crystal & space group & method & result & experimental value \\
\hline
Rb2VSe3 & C2/m & DFT-HSE06 & largest unsigned sphere-projected magnetic moment among vanadium sites 0.78 Bohr magnetons & - \\
chalcopyrite Ga$_2$AsP & - & HSE06+D3 & calculated bandgap 2.0 eV & Ga2AsP (alloy, F-43m): band gap 2.0 eV (300 K) \\
MoTlK$_2$F$_6$ & P2$_1$/c & r2SCAN+U & magnetization M 0.3 μB per atom & - \\
Al$_8$SbAs$_7$ & F$\bar{4}$3m & DFT-r2SCAN & maximum longitudinal piezoelectric stress coefficient 0.10 C/m2; maximum d$_{33}$ over all directions 0.9 pC/N; maximum shear piezoelectric coefficient d 1.6 pC/N; absolute value of the hydrostatic piezoelectric modulus d$_h$ 0.0 pC/N; largest longitudinal piezoelectric voltage constant 9.8 mV m/N; maximum k_t² 0.1 % & - \\